Calculated properties

| crystal | symmetry | experiment | theory | bulk elastic modulus [GPa] |
|---|---|---|---|---|
| Nb2MnRh3 | Cmmm | - | r2SCAN | 209 |
| Zr36Ni11BiN12 | Pmm2 | - | r2SCAN | 161 |
| HgCaSrP2 | Cmc2_1, no. 36 | - | PET-MAD-S 1.6 (machine-learned potential) | 49 |
| ThLi8Se6 | R-3, no. 148 | - | r2SCAN | 37 |
| GaV3Nb2 | R-3m, no. 166 | - | r2SCAN | 185 |
| In2S2Se | I4_1md, no. 109 | - | PBEsol | 18 |
| SnAlTa6 | Pm-3, no. 200 | - | MACE-MPA-0 (machine-learned potential) | 181 |
| SnAuLa | P6_3mc, no. 186 | - | r2SCAN | 74 |
| CrVB2 | Amm2, no. 38 | - | r2SCAN | 303 |
| InBiBa2O6 | Fm-3m, no. 225 | - | r2SCAN+rVV10 | 137 |
| Pd2YbSi2 | I4/mmm, no. 139 | - | r2SCAN | 126 |
| Mn2Mo3O8 | P63mc | - | r2SCAN+U | 173 |
| Ca3N2 (calcium nitride) | Pbca, no. 61 | - | r2SCAN | 76 |
| Th2S5 | Pbcn, no. 60 | - | r2SCAN | 101 |
| CdPt2Ti | Pmma, no. 51 | - | r2SCAN | 163 |
| WTa | Imma, no. 74 | - | r2SCAN | 255 |
| Ca2SiSe4 | Pnma, no. 62 | - | r2SCAN | 38 |
| Y2LaCa | P4mm, no. 99 | - | r2SCAN | 29 |
| Sn4Pt2Co | R-3m, no. 166 | - | r2SCAN | 107 |
| In2Zn3Te6 | C2, no. 5 | - | r2SCAN+rVV10 | 37 |
| delafossite CuFeO2 | R-3m | bulk modulus 148 GPa (powder, high-pressure X-ray diffraction) | r2SCAN+U | 159 |
| SnCsP | R3m, no. 160 | - | PBEsol | 29 |
| PbAgRbF6 | P312, no. 149 | - | SevenNet-0 (machine-learned potential) | 16 |
| AgLi2F6 | P-1, no. 2 | - | r2SCAN | 28 |
| Sr3OTe2 | Pnma, no. 62 | - | r2SCAN | 37 |
| SrCa(CO3)2 | Pmc21 | - | r2SCAN | 77 |
| Ti2MoCu | Fm-3m | - | EAM (force field) | 125 |
| brucite Mg(OH)2 | P-3m1 | bulk modulus 36.7 GPa (brucite (CdI2-type, trigonal), single crystal, 300 K, Brillouin spectroscopy) | AM05, Reuss's bound, as under hydrostatic pressure | 37 |
| In2ZnPd2 | P4/mbm, no. 127 | - | PBEsol | 119 |
| C5H5BF3NO | P-1, no. 2 | - | r2SCAN+rVV10 | 14 |
| ZnHgMg2Te4 | P-4m2, no. 115 | - | PBEsol | 40 |
| CaBa2Sb2 | Ibam, no. 72 | - | r2SCAN+rVV10 | 30 |